Computed values

Formula	Space group	System	measured	Method	Remark	Result
Sc5CoAu2	Pbam	-	-	r2SCAN	-	distance to the convex hull 71 meV atom⁻¹; atomisation energy per atom 4.50 eV per atom; DOS at EF 0.61 per eV per atom; Sommerfeld constant without mass enhancement 11.52 mJ/(mol K²); mass density 7.08 g/cm^3; E_form (SOC) -0.566 eV per atom
ordered Sr0.5Ca0.5AgZn	P-3m1, trigonal	-	-	r2SCAN	-	distance to the convex hull 29 meV atom⁻¹; atomisation energy per atom 2.37 eV per atom; DOS at EF 0.52 per eV per atom; Sommerfeld constant without mass enhancement 3.69 mJ/(mol K²); mass density 5.43 g/cm^3
AgP2Se6	C2/c, monoclinic	-	-	r2SCAN+rVV10	-	distance to the convex hull 77 meV atom⁻¹; atomisation energy per atom 2.95 eV per atom; DOS at EF 0.39 per eV per atom; Sommerfeld constant without mass enhancement 8.19 mJ/(mol K²); mass density 4.68 g/cm^3
Tl3MnO4	P63	-	-	harmonic phonons (r2SCAN, with PBEsol+U's Born charges)	-	r2SCAN phonon entropy Sph(298 K) 296.0 J/(mol K); harmonic phonon specific heat Cph at 298 K using the r2SCAN functional 168.0 J/(mol K); max. phonon frequency at q = 0 (r2SCAN, without NAC) 794 cm⁻¹; largest imaginary phonon frequency (r2SCAN, given as negative, 0 if none) 0 cm⁻¹; lowest Γ-point optical phonon frequency (r2SCAN, negative if imaginary) 33 cm⁻¹; average phonon frequency (r2SCAN) 248 cm⁻¹
Rh2CuTe	I4/mmm, tetragonal	-	-	r2SCAN	-	distance to the convex hull 125 meV atom⁻¹; atomisation energy per atom 4.33 eV per atom; DOS at EF 0.40 per eV per atom; Sommerfeld constant without mass enhancement 3.80 mJ/(mol K²); mass density 11.01 g/cm^3; E_form (SOC) -0.062 eV per atom
higher manganese silicide Mn4Si7	-	-	-	r2SCAN	-	constant-volume heat capacity at 50 K 20 J/(mol K); constant-volume heat capacity at 100 K 79 J/(mol K); constant-volume heat capacity at 200 K 179 J/(mol K); constant-volume heat capacity at 298 K 223 J/(mol K); constant-volume heat capacity at 600 K 260 J/(mol K); constant-volume heat capacity at 1000 K 270 J/(mol K)
Mg3Rh	P63/mmc, hexagonal	-	-	r2SCAN	-	distance to the convex hull 23 meV atom⁻¹; atomisation energy per atom 2.96 eV per atom; DOS at EF 0.37 per eV per atom; Sommerfeld constant without mass enhancement 3.48 mJ/(mol K²); mass density 3.92 g/cm^3
Pd2TeO6	P42/mnm	-	-	r2SCAN	-	distance to the convex hull 8 meV atom⁻¹; atomisation energy per atom 3.75 eV per atom; DOS at EF 0.16 per eV per atom; Sommerfeld constant without mass enhancement 3.33 mJ/(mol K²); mass density 7.02 g/cm^3; E_form (SOC) -0.685 eV per atom
Ti4Cu2O	Fd-3m, cubic	-	volume = 13.35 Å³/atom (diffraction)	r2SCAN	-	mean atomic volume Vat (T = 300 K) 13.33 Å³/atom; ρ(300 K) 5.95 g/cm^3; static bulk modulus B0 166 GPa; 0 K bulk modulus 162 GPa; 300 K bulk modulus 160 GPa; Cp at 300 K 158.9 J/(mol K)
Zr2Co21B6	Fm-3m	-	-	r2SCAN	-	distance to the convex hull 55 meV atom⁻¹; atomisation energy per atom 5.30 eV per atom; DOS at EF 0.97 per eV per atom; Sommerfeld constant without mass enhancement 66.1 mJ/(mol K²); mass density 8.42 g/cm^3
La2Pd6SnB	R-3m	-	-	r2SCAN	-	distance to the convex hull 55 meV atom⁻¹; atomisation energy per atom 4.94 eV per atom; DOS at EF 0.68 per eV per atom; Sommerfeld constant without mass enhancement 16.1 mJ/(mol K²); mass density 8.91 g/cm^3; E_form (SOC) -0.744 eV per atom
Au12Zn3Al	P4/mmm	-	-	r2SCAN	-	distance to the convex hull 43 meV atom⁻¹; atomisation energy per atom 3.20 eV per atom; DOS at EF 0.32 per eV per atom; Sommerfeld constant without mass enhancement 11.8 mJ/(mol K²); mass density 16.07 g/cm^3; E_form (SOC) -0.142 eV per atom
Y2Ni2Al	Cmmm, orthorhombic	-	-	r2SCAN	-	distance to the convex hull 49 meV atom⁻¹; atomisation energy per atom 4.70 eV per atom; DOS at EF 0.53 per eV per atom; Sommerfeld constant without mass enhancement 6.30 mJ/(mol K²); mass density 5.56 g/cm^3
CaIr4Si3	P4/mmm, tetragonal	-	-	r2SCAN	-	distance to the convex hull 37 meV atom⁻¹; atomisation energy per atom 6.42 eV per atom; DOS at EF 0.33 per eV per atom; Sommerfeld constant without mass enhancement 6.24 mJ/(mol K²); mass density 11.67 g/cm^3; E_form (SOC) -0.824 eV per atom
cobalt pentlandite (Co9S8)	-	-	cohesive energy = 4.23 eV per atom, density = 5.22 g/cm³ (cobalt pentlandite, natural mineral, some Fe and Ni replacing Co)	r2SCAN	-	distance to the convex hull 50 meV atom⁻¹; atomisation energy per atom 4.32 eV per atom; DOS at EF 0.30 per eV per atom; Sommerfeld constant without mass enhancement 11.9 mJ/(mol K²); mass density 5.68 g/cm^3
amorphous IGTO (In:Ga:Sn = 63:29:8)	-	-	-	r2SCAN+rVV10	a learned potential made the glass	vibrational entropy at 300 K 2.56 k_B per atom; zero-point vibrational energy 63.8 meV atom⁻¹
Co2Pt4AuCu	P4mm, tetragonal	-	-	PBEsol+DMFT	-	electronic heat capacity coefficient 107.52 mJ/(mol K²)
nickel selenide (NiSe)	P-3m1, trigonal	-	-	PBEsol+DMFT	-	electronic heat capacity coefficient 5.550 mJ/(mol K²)
ZrTi4Co	P4/mmm	-	-	PBEsol+DMFT	-	electronic heat capacity coefficient 17.544 mJ/(mol K²)
ScMoB4	P6/mmm, hexagonal	-	-	r2SCAN	-	distance to the convex hull 74 meV atom⁻¹; atomisation energy per atom 6.44 eV per atom; DOS at EF 0.31 per eV per atom; Sommerfeld constant without mass enhancement 4.32 mJ/(mol K²); mass density 5.54 g/cm^3
pyrite-type nickel diselenide (NiSe2)	Pa-3, cubic	-	standard entropy = 24.74 cal/(mol K) (pyrite, powder, 298.15 K, calorimetry)	r2SCAN	-	vibrational entropy S_vib at T = 50 K 7.5 J/(mol K); vibrational entropy S_vib at T = 100 K 31.5 J/(mol K); vibrational entropy S_vib at T = 200 K 72.0 J/(mol K); vibrational entropy S_vib at T = 298 K 99.6 J/(mol K); vibrational entropy S_vib at T = 600 K 150.3 J/(mol K); vibrational entropy S_vib at T = 1000 K 188.4 J/(mol K)
12R-Cs2NaCrF6	-	-	-	r2SCAN+U	-	constant-volume heat capacity at 50 K 67 J/(mol K); constant-volume heat capacity at 100 K 129 J/(mol K); constant-volume heat capacity at 200 K 193 J/(mol K); constant-volume heat capacity at 298 K 219 J/(mol K); constant-volume heat capacity at 600 K 241 J/(mol K); constant-volume heat capacity at 1000 K 246 J/(mol K)
Mg2Co3Ga4	Fmmm, orthorhombic	-	-	r2SCAN	-	distance to the convex hull 67 meV atom⁻¹; atomisation energy per atom 3.36 eV per atom; DOS at EF 0.34 per eV per atom; Sommerfeld constant without mass enhancement 7.20 mJ/(mol K²); mass density 6.31 g/cm^3
titanium monosulfide (TiS)	P-6m2, hexagonal	-	TiS (hexagonal, P63/mmc): standard entropy = 56 J/(mol K) (298 K)	r2SCAN	-	vibrational entropy S_vib at T = 50 K 0.8 J/(mol K); vibrational entropy S_vib at T = 100 K 6.2 J/(mol K); vibrational entropy S_vib at T = 200 K 24.0 J/(mol K); vibrational entropy S_vib at T = 298 K 39.6 J/(mol K); vibrational entropy S_vib at T = 600 K 71.4 J/(mol K); vibrational entropy S_vib at T = 1000 K 96.2 J/(mol K)
Sr2CaIrO6	P21/c, monoclinic	-	-	r2SCAN	-	vibrational entropy S_vib at T = 50 K 18 J/(mol K); vibrational entropy S_vib at T = 100 K 64 J/(mol K); vibrational entropy S_vib at T = 200 K 155 J/(mol K); vibrational entropy S_vib at T = 298 K 228 J/(mol K); vibrational entropy S_vib at T = 600 K 382 J/(mol K); vibrational entropy S_vib at T = 1000 K 505 J/(mol K)
Ti2Bi3Sb	Fmm2, orthorhombic	-	-	r2SCAN	-	distance to the convex hull 59 meV atom⁻¹; atomisation energy per atom 3.34 eV per atom; DOS at EF 0.29 per eV per atom; Sommerfeld constant without mass enhancement 4.08 mJ/(mol K²); mass density 9.85 g/cm^3; E_form (SOC) -0.179 eV per atom
amorphous Ge50Si14Se21Te15	-	-	-	r2SCAN+rVV10	a learned potential made the glass	vibrational entropy at 300 K 4.44 k_B per atom; zero-point vibrational energy 31.5 meV atom⁻¹
CsAgHfSe2S	P21/m	-	-	r2SCAN+rVV10, harmonic, at constant volume	-	harmonic phonon specific heat Cph at 298 K using the r2SCAN functional 143.4 J/(mol K)
RbReCl6	C2/c, monoclinic	-	-	r2SCAN+rVV10	-	distance to the convex hull 1 meV atom⁻¹; atomisation energy per atom 3.38 eV per atom; DOS at EF 0.50 per eV per atom; Sommerfeld constant without mass enhancement 9.44 mJ/(mol K²); mass density 3.95 g/cm^3; E_form (SOC) -1.291 eV per atom
Co5Si	P4/mmm, tetragonal	-	-	r2SCAN	-	distance to the convex hull 58 meV atom⁻¹; atomisation energy per atom 4.82 eV per atom; DOS at EF 0.60 per eV per atom; Sommerfeld constant without mass enhancement 8.40 mJ/(mol K²); mass density 8.35 g/cm^3
Nb3B2	P4/mbm	+1% uniaxial strain along [110]	-	PBEsol+DMFT	-	electronic heat capacity coefficient 3.230 mJ/(mol K²)
Ca2Zn3GaAl4	P-4m2, tetragonal	-	-	r2SCAN	-	distance to the convex hull 49 meV atom⁻¹; atomisation energy per atom 2.90 eV per atom; DOS at EF 0.31 per eV per atom; Sommerfeld constant without mass enhancement 7.4 mJ/(mol K²); mass density 3.90 g/cm^3